Calculated properties

With r2SCAN, we obtain for LaIrPdP2 in P4/nmm a stiffness matrix element C11 of 249 GPa, a stiffness matrix element C12 of 107 GPa, a stiffness matrix element C13 of 112 GPa, a stiffness matrix element C33 of 250 GPa, a stiffness matrix element C44 of 77.7 GPa and a stiffness matrix element C66 of 62.4 GPa.
With r2SCAN with hybrid band edges, we obtain for amorphous SiN₀.₁₉O₁.₇₁ deposited on GaN (remark: a learned potential made the glass; this method failed a lab check: barrier for electrons) a conduction-edge offset (barrier for electrons) of 3.854 eV.
With r2SCAN, we obtain for Ca3SeO6 in R-3 a mean Bader atomic volume of calcium of 12.0 Å³, a mean Bader atomic volume of selenium of 6.4 Å³ and a mean Bader atomic volume of oxygen of 14.8 Å³.
With LDA, we obtain for a neutral vacant B site in hexagonal NpB₂ in P6/mmm, No. 191 (24-atom cell) an electronic density of states near the Fermi level (within about 0.4 eV) of 1.192 states/eV per atom, a total magnetization of the cell of 0.002 Bohr magnetons and a largest atomic spin magnetic moment of 1.192 Bohr magnetons.
With r2SCAN, we obtain for cubic SrIn₇ in Fm3̄m, No. 225 a formation enthalpy of -0.17 eV atom⁻¹.
Calculations on orthorhombic CuAg₂ in Fmmm, No. 69 with HISS yield a calculated band-gap energy of 0.00 eV.
With PBEsol, we obtain for the trigonal La₃Bi₂Se(101̄0) surface in P3̄m1, No. 164 (7.8 Å film) an average nearest-neighbor distance of 3.040 Å, a z_max − z_min of the slab's atomic positions of 6.509 Å and a shortest nearest-neighbor distance of 2.830 Å.
Calculations on the sulvanite-type Cu₃VSe₄(111) surface (V termination above 3 Se) with r2SCAN yield a workfunction of 4.40 eV.
Calculations on Ni3Cu2Ge in Cmmm with r2SCAN yield an absorption cross section per unit volume of a small sphere in water from 400 to 700 nm of 19 μm²/μm³ and an absorption cross section per unit volume of a small sphere in water from 700 to 1350 nm of 4.4 μm²/μm³.
With HSE06, we obtain for monoclinic K₂Ti₄O₉ in C2/m, No. 12 a formation enthalpy of -2.98 eV atom⁻¹.
Calculations on the 119Sn Mössbauer spectrum of orthorhombic La₅PdSn₂ in Pbam, No. 55 with r2SCAN yield a Sn isomer shift δ (vs. CaSnO₃ or SnO₂) of 1.86 mm/s, a quadrupolar splitting for Sn of 0.47 mm/s, a V_zz(Sn) of -5.14 ×10²¹ V/m² and an asymmetry parameter of the electric field gradient at Sn of 0.82.
Calculations on orthorhombic Ag₂GeS₃ in Cmc2₁, No. 36 (on the r2SCAN structure) with r2SCAN0 yield a calculated minimum vertical gap between the valence and conduction bands of 2.70 eV. Experimentally, it has a smallest direct gap of 2.13 eV (powder, UV-vis diffuse reflectance).
With PBEsol, we obtain for a (112̄0) slab of ZnSnSbBi (about 9 Å thick (on the ordered crystal's own axes), with P for the outermost Bi) an average nearest-neighbor distance of 2.568 Å, a thickness t measured between outermost atomic centres of 6.806 Å and a distance from a substituted site to the nearest host atom in the film of 2.336 Å.
With HISS, we obtain for tetragonal ScMn₄Al₈ in I4/mmm, No. 139 an electronic density of states near the Fermi level (within about 0.4 eV) of 0.274 states/eV per atom.
Calculations on interstitial Se in cubic ordered ZnTe₀.₁₂₅Se₀.₈₇₅ in F4̄3m, No. 216 (in the growth that favours it most) with r2SCAN with HSE06 band edges yield a charge-state +2 formation energy (E_F at the VB maximum) of 2.34 eV, a charge-state +1 formation energy (E_F at the VB maximum) of 2.44 eV, a charge-state 0 formation energy (E_F at the VB maximum) of 2.71 eV, a charge-state -1 formation energy (E_F at the VB maximum) of 5.69 eV and a charge-state -2 formation energy (E_F at the VB maximum) of 7.28 eV.
With r2SCAN+rVV10, we obtain for TaN(100) (Fm3̄m) grown on Ir₃Ge₇(100) (Im3̄m) a W_sep of 2.09 J/m2, a shortest distance across the interface of 2.36 Å and a work function of TaN minus that of Ir₃Ge₇ of -1.69 eV.